When Ba₅Sb₂O₂ (C2/m) is calculated with MACE-MPA-0 (machine-learned potential), the bulk modulus K is 27 GPa.
We ran r2SCAN on TiNiAs₂ (P-3m1) and found that its average volume per atom is 15.5 A^3/atom.
When SrGeSeO₆ (P-31c) is calculated with r2SCAN, the magnitude of e²qQ/h at the Ge site is 8.41 MHz, the highest zero-field quadrupole resonance frequency of the Ge nuclei is 1.40 MHz, the main component Vzz of the EFG tensor at Se is 0.73 ×10²¹ V/m², the EFG asymmetry (Se) is 0.00, the main component Vzz of the EFG tensor at O is 13.9 ×10²¹ V/m² and the EFG asymmetry (O) is 0.65.
When Heusler ScCu₂In is calculated with r2SCAN (remark: metallic, and in good metals electrons carry most of the heat), the electronic thermal conductivity κe at 300 K estimated using the Wiedemann-Franz law is 52 W/(m K), the bulk-to-shear modulus ratio is 2.08, the longitudinal sound velocity is 4.90 km s⁻¹, the shear sound velocity is 2.65 km s⁻¹, the average elastic wave velocity vm is 2.96 km s⁻¹, the Debye characteristic temperature is 349 K and the glass limit of κ_lat is 0.89 W/(m K).
We ran HSE06+BSE on wolframite-type MgWO4 (P2/c) (+2% biaxial strain in the (001) plane) and found that its lowest direct exciton binding energy is 1.039 eV, its energy of the first bright exciton is 4.075 eV and its n(589 nm) with excitonic effects is 2.174. Measurements on unstrained MgWO4 (P2/c) find a refractive index of 2.016 (at 1064 nm, middle principal value, prisms).
We ran r2SCAN+rVV10 on InSb₂SeS₃Cl (P2/m) and found that its formation energy from the elements is -0.57 eV atom⁻¹.
We ran r2SCAN on Mg₃Al₂ (Cmmm) and found that its Al 3p contribution to N(EF) in states per eV per Al atom is 0.43.
When SrEuH₂Cl₂ (P4mm) is calculated with r2SCAN, the E(VB) − E(VB−1) in the spin channel of the valence-band maximum is 0.00 eV.